{"formula": "CFN", "sg": "#59", "xc": "r²SCAN+D3(BJ)-ATM", "volume [Å³/atom]": 17}
{"formula": "BaPdSiGe2", "sg": "I4mm", "case": "+3% biaxial strain in the (100) plane", "xc": "MACE-MPA-0 (machine-learned potential)", "volume [Å³/atom]": 22}
{"formula": "LaRhIrSb2", "sg": "P4/nmm", "xc": "DFT (r2SCAN)", "volume [Å³/atom]": 22}
{"formula": "LiSc2VN4", "sg": "#12", "case": "NM calculation", "xc": "DFT (r2SCAN)", "volume [Å³/atom]": 12}
{"formula": "C6H18Cl3InO3S3", "sg": "#2", "xc": "r²SCAN+rVV10", "volume [Å³/atom]": 11, "experiment": "volume 11.96 Å³/atom (90 K, diffraction)"}
{"formula": "MnTcO3", "sg": "R3c", "xc": "r²SCAN+U", "volume [Å³/atom]": 11}
{"formula": "Nb2PtGa", "sg": "P21/m", "xc": "DFT (r2SCAN)", "volume [Å³/atom]": 16}
{"formula": "ZnIn7", "sg": "#225", "xc": "DFT (r2SCAN)", "volume [Å³/atom]": 25}
{"formula": "Sr2CdI6", "sg": "#162", "case": "under 1.5 GPa", "xc": "rev-vdW-DF2", "volume [Å³/atom]": 40}
{"formula": "LaLu2NO2", "sg": "P-3m1", "xc": "DFT (LDA)", "volume [Å³/atom]": 14}
{"formula": "TiNbRhIr", "sg": "#119", "xc": "DFT (r2SCAN)", "volume [Å³/atom]": 15}
{"formula": "BeNiHfS4", "sg": "#62", "case": "NM calculation", "xc": "r²SCAN+rVV10", "volume [Å³/atom]": 17}
{"formula": "V0.5Hf0.5N", "sg": "#225", "case": "random solid solution", "xc": "DFT (r2SCAN)", "volume [Å³/atom]": 11}
{"formula": "ordered Co3Ge0.5Si0.5", "sg": "#141", "xc": "DFT (r2SCAN)", "volume [Å³/atom]": 11}
{"formula": "HfP2S6", "sg": "P42/m", "xc": "DFT (r2SCAN)", "volume [Å³/atom]": 24}
{"formula": "RuPb2", "sg": "#140", "case": "under 1.5 GPa", "xc": "DFT-PBEsol", "volume [Å³/atom]": 21}
{"formula": "Al3As2Sb", "sg": "#156", "case": "+1% (0001) biaxial strain", "xc": "DFT (r2SCAN)", "volume [Å³/atom]": 25}
{"formula": "BaMgZn2", "sg": "#160", "case": "+2% [0001] uniaxial strain", "xc": "hybrid DFT (HSE06)", "volume [Å³/atom]": 29}
{"formula": "SnSb2Te4", "sg": "#166", "case": "under 4.5 GPa", "xc": "rev-vdW-DF2", "volume [Å³/atom]": 30, "experiment": "SnSb2Te4 (R-3m) at ambient pressure: volume 31.94 Å³/atom (diffraction)"}
{"formula": "ordered Sn0.75Ge0.25", "sg": "#122", "xc": "rVV10", "volume [Å³/atom]": 27}
{"formula": "LiAlMo4O8", "sg": "#26", "xc": "r²SCAN+U", "volume [Å³/atom]": 12}
{"formula": "Li2SnSiS4", "sg": "#8", "xc": "r²SCANh", "volume [Å³/atom]": 21}
{"formula": "MgGaF5", "sg": "#20", "xc": "DFT (r2SCAN)", "volume [Å³/atom]": 11}
{"formula": "BiSnSe", "sg": "#160", "xc": "r²SCAN+rVV10", "volume [Å³/atom]": 31}
{"formula": "L12 CoPt3", "case": "-1.5% [110] uniaxial strain", "xc": "DFT (r2SCAN)", "volume [Å³/atom]": 14, "experiment": "unstrained CoPt3 (Pm-3m): volume 14.06 Å³/atom (diffraction)"}
{"formula": "Ba16Hf3ZrTi12O48", "sg": "#107", "xc": "HSEsol", "volume [Å³/atom]": 13}
{"formula": "Ti2IrPtNi2Ga2", "sg": "#115", "xc": "PET-OMat-S (machine-learned potential)", "volume [Å³/atom]": 14}
{"formula": "BaAu4SnSb2", "sg": "#123", "xc": "r²SCAN+rVV10", "volume [Å³/atom]": 25}
{"formula": "Mg2Sb2O7", "sg": "#12", "xc": "DFT (LDA)", "volume [Å³/atom]": 13}
{"formula": "Mg2CdPbSeTe3", "sg": "#6", "xc": "DFT (r2SCAN)", "volume [Å³/atom]": 34}
{"formula": "PbSnZnTe3", "sg": "#107", "xc": "MS-PBEl", "volume [Å³/atom]": 30}
{"formula": "bcc Bi", "xc": "DFT (r2SCAN)", "volume [Å³/atom]": 31, "experiment": "Bi (R-3m): volume 34.99 Å³/atom (4 K, diffraction)"}